DFT results

r²SCAN+rVV10 predicts that monoclinic VTaTe3 (space group C2/m, No. 12) has a calculated bandgap of 0.00 eV.
r²SCAN+D3(BJ) predicts that orthorhombic vanadium disulfide (space group Fmm2, No. 42) has an E_form of -1.10 eV atom⁻¹.
r2SCAN gives the (001) face of tetragonal LiGe (space group I41/amd, No. 141) (top layer Li, then Ge) a specific surface energy of 0.36 J m⁻².
r²SCAN+rVV10 with HSE06 band edges predicts that a magnesium-on-tellurium antisite in orthorhombic magnesium telluromolybdate (space group P21212, No. 18) (remark: further charges may be stable) has a zero-phonon line energy E_ZPL for capture of an electron by the defect with charge -1 of 2.18 eV, a lattice reorganization energy λ (e⁻ capture, initial q = -1) of 1.39 eV, a mean phonon energy ħω for electron capture at q = -1 of 52 meV, a lower bound on the electron–phonon coupling strength (Huang–Rhys S) for electron capture at defect charge -1 of 26.5, a classical ΔEb for nonradiative electron capture at charge -1 of 0.11 eV and a peak photon energy emitted if electron capture by the -1 charge state is radiative of 0.79 eV.
PET-OMAD-S (machine-learned potential) gives famatinite-type Cu3SbSe4 a cell volume per atom of 22.1 Å3/atom. As measured, it has a volume of 22.59 Å³/atom (diffraction).
r²SCAN+rVV10 predicts that C9H9N3O6 (space group P-1) has an electron occupation of the 2p subshell per carbon atom of 2.5, an occupied C 2p band centre relative to the VBM of -4.69 eV, an electron occupation of the 1s subshell per hydrogen atom of 0.7, an occupied H 1s band centre relative to the VBM of -4.95 eV, an electron occupation of the 2p subshell per oxygen atom of 4.4 and an occupied O 2p band centre relative to the VBM of -3.11 eV.
r2SCAN gives monoclinic ThAsO4Br (space group C2/m, No. 12) an electron occupation of the 6d subshell per thorium atom of 1.4, an occupied Th 6d band centre relative to the VBM of -4.21 eV, an electron occupation of the 5f subshell per thorium atom of 0.6, an occupied Th 5f band centre relative to the VBM of -3.12 eV, an electron occupation of the 4s subshell per arsenic atom of 0.5 and an occupied As 4s band centre relative to the VBM of -9.62 eV.
r²SCAN+rVV10 gives hexagonal BiSrNa (space group P-62m, No. 189) an ab-plane effective electron mass of 0.10 m₀ and a c-axis electron effective mass of 0.085 m₀.
PBEsol gives wulfenite (lead molybdate) (space group I41/a, No. 88) (under 9 GPa) (remark: without LO-TO splitting) a highest optical phonon frequency at Γ of 879 cm^-1. Experiment gives PbMoO4 (I41/a) at ambient pressure a highest zone-centre phonon of 866 cm⁻¹ (powder, Raman).
r2SCAN predicts that tetragonal AuPt2Sc (space group P4/mmm, No. 123) has an electron occupation of the 3d subshell per scandium atom of 1.8, a normalized first moment of the occupied Sc 3d projected density of states about EF of -3.99 eV, an electron occupation of the 5d subshell per platinum atom of 9.1, a normalized first moment of the occupied Pt 5d projected density of states about EF of -3.94 eV, an electron occupation of the 5d subshell per gold atom of 9.6 and a normalized first moment of the occupied Au 5d projected density of states about EF of -5.74 eV.
r2SCAN gives the (211) face of tetragonal Cu3SiTe4 (space group I-42m, No. 121) a specific surface energy of 0.43 J m⁻².
r²SCAN+U gives Rb6ZnCoO5 (space group Cm) an energy above the hull (EAH) of 1 meV per atom and a density of 4.11 g/cm3.